First-principles data

Formula	Symmetry	Theory	Result	experiment
orthorhombic Al$_2$ZrSc$_5$	#55	DFT-r2SCAN	largest magnetic moment from the spin density integrated over an atomic sphere 0.41 μB; energy of the lowest competing magnetic order relative to the lowest altermagnetic order -20 meV per magnetic atom	-
calcite-type nickel(II) carbonate	-	r2SCAN+U	largest magnetic moment from the spin density integrated over an atomic sphere 1.72 μB; average spin splitting in the highest 1 eV of occupied states 0.050 eV; average spin splitting in the lowest 1 eV of unoccupied states 0.014 eV; energy of the lowest competing magnetic order relative to the lowest altermagnetic order 1.8 meV per magnetic atom	ordered moment = 1.9 μB (for Ni, at 4.5 K, by neutron diffraction, on a powder)